Computed values

Crystal	Space group	Case	Functional	Remark	Result
MnBaF6	R-3m	-	HSE06	-	electronic dielectric constant 2.56; refractive index (RI) 1.60; optical birefringence 0.049; sub-bandgap reflectance 0.053; high-frequency polarizability α_∞ 9.00 Å³ per formula unit
PrH2Br	R-3m	-	r2SCAN+rVV10	4f levels left out	E above hull 0.0 meV per atom; ρ_calc 5.19 g/cm^3
SnCr8Cu3S16	R3m	-	r²SCAN	-	shear modulus of elasticity 38.7 GPa; Young modulus 102 GPa; negative ratio of transverse to axial strain 0.32; ρ_calc 4.14 g/cm^3; bulk modulus (K) 93.3 GPa; universal elastic anisotropy index 0.15
C6H12N2O3	P-1	-	r2SCAN+rVV10	-	N 2p electron count per atom (filled states) 3.7; centroid of the occupied N 2p PDOS (E_VBM = 0) -4.83 eV
Ti4SiN2	Cmcm	-	r²SCAN	-	calculated energy gap 0.0 eV
EuPd2S4O16	C2/m	Mössbauer hyperfine parameters of 151Eu	r²SCAN	-	Eu Mössbauer isomer shift with respect to EuF3 -2.5 mm/s
C17H15N3O4S	P-1	-	r2SCAN+rVV10	-	E above hull 319 meV per atom; atomization energy per atom 4.98 eV/atom; ρ_calc 1.57 g/cm^3
YMgPdAu	F-43m	-	r²SCAN	-	Bader partial charge averaged over Y sites 1.74 e; Bader partial charge averaged over Mg sites 1.54 e; Bader partial charge averaged over Pd sites -1.49 e; Bader partial charge averaged over Au sites -1.80 e
Ag4IBr3	I-42m	-	r2SCAN+SOC	-	spin-orbit split-off energy 0.27 eV; valence-band spin splitting 0.00 meV; spin-splitting coefficient α_VB 0.10 eV Å; conduction-band spin splitting Δ_c 0.00 meV
potassium(111) grown on tetragonal zirconia(101)	-	-	r2SCAN+rVV10	-	closest atomic contact across the interface 2.72 Å; interface dipole -0.71 eV
P21/m HfS3(001) on R-3m NaYS2(0001)	-	-	r2SCAN+rVV10	-	work of separation W_sep 0.31 J/m^2; closest atomic contact across the interface 2.88 Å; interface dipole 1.32 eV
PdCrLa2As2O2	P-4m2	-	r²SCAN	-	ρ_calc 6.85 g/cm^3
two-layer pseudowollastonite (CaSiO3)	-	O-site C, site 8f at 0.11 0.31 0.75, in the growth that favours it most	r2SCAN with HSE06 band edges	further charges may be stable	defect formation energy with E_F halfway between the VBM and CBM 4.01 eV
Mg2HgCdS4	Pmn21	-	r2SCAN+rVV10	-	ρ_calc 4.26 g/cm^3; ΔE vs. competing phases 41 meV per atom; atomization energy per atom 3.32 eV/atom
Ga8N5P3	P3m1	-	PBEsol	-	calculated energy gap 0.0 eV
ordered NaAgGa0.25Al1.75O4	P1	pH: 7	a Pourbaix diagram (r2SCAN, with tabulated energies of ions and oxides)	-	ΔG_pbx (pH 7, 1.23 V) 0.19 eV/atom; fraction of atoms, not counting oxygen and hydrogen, that pass into solution or the gas phase at pH 7 and a potential of 1.23 V 50 %
InZn5Rh6	Immm	-	r²SCAN	-	shear modulus of elasticity 82.7 GPa; Young modulus 217 GPa; negative ratio of transverse to axial strain 0.31; ρ_calc 10.6 g/cm^3; bulk modulus (K) 191 GPa; universal elastic anisotropy index 0.56
PtSnSe4	P2/m	-	r2SCAN+rVV10	-	one-dimensional r.m.s. amplitude of vibration of platinum atoms at 298 K 0.082 Å; one-dimensional r.m.s. amplitude of vibration of tin atoms at 298 K 0.101 Å; one-dimensional r.m.s. amplitude of vibration of selenium atoms at 298 K 0.096 Å
BaRh2Si9	C2/c	-	r²SCAN	-	shear modulus of elasticity 78.9 GPa; Young modulus 194 GPa; negative ratio of transverse to axial strain 0.23; ρ_calc 4.75 g/cm^3; bulk modulus (K) 119 GPa; universal elastic anisotropy index 0.03
AlPd2LaMg	I-4m2	-	PBEsol	-	lowest ω_opt(Γ) (< 0 if imaginary) 84.24 cm^-1
CaZrxHf1−xO3 (x = 0.75)/Ba0.5Sr0.5Sn0.5Ti0.5O3 heterojunction, strained to SrTiO3 (001)	-	-	a dielectric-dependent hybrid+SOC	this method failed a lab check: barrier for electrons	electron barrier from CaZr0.75Hf0.25O3 into Ba0.5Sr0.5Sn0.5Ti0.5O3 -0.997 eV
ordered Rb0.5Li0.5BiSe2	Cmcm	-	r2SCAN+rVV10	-	E above hull 16 meV per atom; atomization energy per atom 3.15 eV/atom; ρ_calc 6.08 g/cm^3; ΔH_f (incl. SOC) -0.785 eV/atom
Al4Sc2Ba6O15	P2/c	vacant Ba site, site 4g at 0.03 0.25 0.59	HSE06	further charges may be stable	transition level (0/−2) above E_v 1.26 eV; transition level (0/−2) below E_c 4.11 eV
LaNI	C2/m	-	r2SCAN+rVV10	-	E above hull 36 meV per atom; atomization energy per atom 5.07 eV/atom; ρ_calc 5.85 g/cm^3; ΔH_f (incl. SOC) -1.573 eV/atom